| Compound | Space group | Case | experiment | Method | Result |
|---|---|---|---|---|---|
| ordered Zr0.5Ti0.5SnSe | P4mm | pressure: 4 GPa | - | DFT (PBEsol) | calculated E_g 0.00 eV |
| BaAg2SnS4 | I222 | electrons | - | HSE06 + spin-orbit coupling | thermoelectric power at 600 K and a carrier density of 1e+18 cm⁻³ -438 uV/K; thermoelectric power at 600 K and a carrier density of 1e+19 cm⁻³ -245 uV/K; thermoelectric power at 600 K and a carrier density of 1e+20 cm⁻³ -89 uV/K |
| ordered Hg0.5Zn0.5S | Pmn21 | n-type carriers | - | HSE06 + spin-orbit coupling | thermoelectric power at 600 K and a carrier density of 1e+18 cm⁻³ -341 uV/K; thermoelectric power at 600 K and a carrier density of 1e+19 cm⁻³ -160 uV/K; thermoelectric power at 600 K and a carrier density of 1e+20 cm⁻³ -50 uV/K |
| La2GeP | Cmcm | - | - | r2SCAN+rVV10 | EFG V_zz (Ge) -13.8 ×10²¹ V/m²; quadrupole asymmetry parameter for germanium 0.24; modulus of the germanium nuclear quadrupole coupling e²Qq/h 65.5 MHz; highest-frequency Ge NQR line 10.9 MHz; EFG V_zz (P) -1.12 ×10²¹ V/m²; quadrupole asymmetry parameter for phosphorus 0.11 |
| cesium europium bromide (CsEuBr3) | Pnma | - | volume = 40.32 Å³/atom (299 K, diffraction) | r2SCAN+rVV10 | average volume per atom 39.1 A^3/atom |
| TaRh3 on InGaAs2(110) | - | - | - | DFT (r2SCAN) | interfacial energy 0.85 J/m² |
| Zr3VBeB7 | P3m1 | - | - | DFT (r2SCAN) | theoretical density 5.74 g/cm³; decomposition energy (negative if stable) 57 meV atom⁻¹; atomization energy per atom 6.64 eV atom⁻¹; density of states at the Fermi level 0.11 per eV per atom |
| silver indium sulfide (AgInS2) | R-3m | - | - | DFT (r2SCAN) | average high-frequency dielectric constant ε_∞ 9.46 |